Calculated properties

| Formula | Symmetry | Case | Method | Mean atomic volume [Å^3/atom] | lab value |
|---|---|---|---|---|---|
| SrAg₂Sn₂ | I4/mmm, #139 | - | rev-vdW-DF2 | 26.6 | volume 25.58 Å³/atom (diffraction) |
| gallium(III) telluride | I4₁md, #109 | - | DFT-r2SCAN | 35.7 | - |
| MgMn₂Rh₃ | P4/mmm, #123 | - | DFT-r2SCAN | 14.1 | - |
| SmInSnBr6 | P312 | - | r²SCAN+rVV10 | 36.7 | - |
| In₄GeS₄ | Pa3̄, #205 | - | DFT-HSE06 | 26.1 | volume 24.75 Å³/atom (diffraction) |
| CuInAl3GaO8 | R3m | -0.5% biaxial strain in the (0001) plane | DFT-PBEsol | 10.1 | - |
| La₂FeGa₆ | Fm3̄m, #225 | - | DFT-r2SCAN | 20.0 | - |
| InSbO₂ | R3̄m, #166 | - | DFT (LDA) | 15.8 | - |
| Ca₆MgCd₃Al₂ | I4mm, #107 | - | DFT-r2SCAN | 27.5 | - |
| cadmium oxide | P6₃mc, #186 | - | MACE-MPA-0 (machine-learned potential) | 17.1 | CdO (Fm-3m): volume 12.95 Å³/atom (diffraction) |
| K₂PdSe₂ | Immm, #71 | - | DFT-HSE06 | 27.4 | - |
| Fr₂KGdF₆ | P1̄, #2 | - | DFT-r2SCAN | 22.0 | - |